Computed values

With SOGGA11, we obtain for KBiHf2O6 [P4mm] a calculated minimum direct energy gap of 3.504 eV.

Calculations on Cd6S2SeTe3 [P3m1] with evGW0@r2SCAN yield a calculated minimum direct energy gap of 1.083 eV.

Calculations on SrAl2O4 [P2_1/m] with DFT (PBEsol) yield a calculated minimum direct energy gap of 4.692 eV. When SrAl2O4 (P21) is measured, the optical gap is 6.5 eV (onset of fundamental absorption in VUV spectra).

Calculations on GaBr2 [C2/m] (under 3 GPa pressure) with GW (G₀W₀@r2SCAN) yield a calculated minimum direct energy gap of 4.400 eV and a median ħω of optical transitions of 8.850 eV.

Calculations on Na2BeGeP2 [P3m1] with r2SCAN meta-GGA yield a calculated minimum direct energy gap of 2.039 eV.

With MN12-SX, we obtain for C5H6IN3O2 [P212121] (at 1 GPa) a calculated minimum direct energy gap of 2.536 eV. When C5H6IN3O2 (P212121) at ambient pressure is measured, the optical gap is 2.53 eV (UV-Vis transmission cutoff).

Calculations on t-ZrO2 (under +2.25% shear between [100] and [001]) with DSH yield a calculated minimum direct energy gap of 6.662 eV. When ZrO2 (tetragonal, P42/nmc) is measured, the smallest direct gap is 5.87 eV (film, nanostructure, 5 nm layers in Al2O3 nanolaminate, Al2O3 absorption subtracted, optical transmission and reflection).

Calculations on scheelite-type ScVO4 (+2% (110) biaxial strain, out-of-plane dimension fixed) with DD-RSH-CAM yield a calculated minimum direct energy gap of 5.022 eV. As measured, unstrained ScVO4 (I41/amd) has an optical gap of 3.49 eV (77 K, lowest band of the luminescence excitation spectrum).

With SCAN0, we obtain for SiSe2 [P-3m1] (-3% uniaxial strain along [11-20]) a calculated minimum direct energy gap of 2.840 eV.

With HSE06 hybrid DFT, we obtain for Cu2CdSiSeTe3 [Cm] a calculated minimum direct energy gap of 1.266 eV and a hole effective mass (harmonic mean over directions) of 0.248 m_0.

With HSE06+D3, we obtain for CTe2 [Pa-3] a calculated minimum direct energy gap of 2.211 eV.

Calculations on C6H6IP [P2_1/m] with RS-DDH yield a calculated minimum direct energy gap of 5.129 eV.

Calculations on a (010) slab of NaSnF2Br [P2_1/m] (slab thickness = 8.1 Å) with MVS yield a calculated minimum direct energy gap of 3.817 eV.

With B1WC, we obtain for In4AlP4Sb [R3m] a calculated minimum direct energy gap of 0.933 eV.

With r2SCAN+D3(BJ), we obtain for GaAlAs2 [P3m1] (+1% biaxial strain in the (0001) plane) a calculated minimum direct energy gap of 1.131 eV.

With DFT (PBEsol), we obtain for Sr2As2O2S3 [C2/m] a calculated minimum direct energy gap of 1.335 eV.

Calculations on BaWO4 [I4_1/amd] with evGW0@PBEsol yield a calculated minimum direct energy gap of 7.459 eV.

Calculations on B1 AlN (biaxial ε_∥ = -2%, (110) plane) with r2SCAN meta-GGA yield a calculated minimum direct energy gap of 6.903 eV. As measured, AlN (F-43m) has a smallest direct gap of 5.93 eV (film, spectroscopic ellipsometry).

Calculations on Ga6AsP5 [C222] (-1.6% [010] uniaxial strain) with HSE06 hybrid DFT yield a calculated minimum direct energy gap of 2.104 eV.

Calculations on Cd6Te5Se [Cm] (+2.25% (010) biaxial strain, out-of-plane dimension fixed) with DFT (PBEsol) yield a calculated minimum direct energy gap of 0.302 eV.

Calculations on Mg3CdTeS3 [R3m] (-0.5% [11-20] uniaxial strain) with r2SCAN50 yield a calculated minimum direct energy gap of 4.930 eV.

Calculations on Sn2Mg2SSe3 [P3m1] with GW (G₀W₀@HSE06) yield a calculated minimum direct energy gap of 2.247 eV.

Calculations on ScAlCO [R-3m] with DFT (PBEsol) yield a calculated minimum direct energy gap of 1.267 eV.

With HSE06 hybrid DFT, we obtain for Na2ZnSiTe4 [I-4] a calculated minimum direct energy gap of 2.561 eV.

Calculations on Sc3In3Ga2N8 [P2/m] (biaxial ε_∥ = +1.2%, (010) plane) with HSE06 hybrid DFT yield a calculated minimum direct energy gap of 2.437 eV.

Calculations on HgMg3Te4 [Amm2] with HSE06 hybrid DFT yield a calculated minimum direct energy gap of 1.696 eV.

With evGW@r2SCAN, we obtain for γ-GaSe [R3m] a calculated minimum direct energy gap of 2.488 eV. In the lab, it shows a band gap of 2.01 eV (295 K, photoluminescence peak).

Calculations on KNbO3 [Amm2] (at 7.5 GPa) with HSE06 hybrid DFT yield a calculated minimum direct energy gap of 4.151 eV.

With revM06, we obtain for SrGeN2 [I-42d] a calculated minimum direct energy gap of 5.858 eV.

Calculations on MgS [Pmmn] (cell parameters taken from MgSe) with DFT-LDA yield a calculated minimum direct energy gap of 2.712 eV.

Calculations on In2AlPAs2 [Pm] (cell parameters taken from In2GaPAs2) with HSE06 hybrid DFT yield a calculated minimum direct energy gap of 1.231 eV and a median ħω of optical transitions of 4.694 eV.

With r2SCAN50, we obtain for Sc2GaAlN4 [P4/mmm] (+2.4% biaxial strain in the (001) plane) a calculated minimum direct energy gap of 4.723 eV.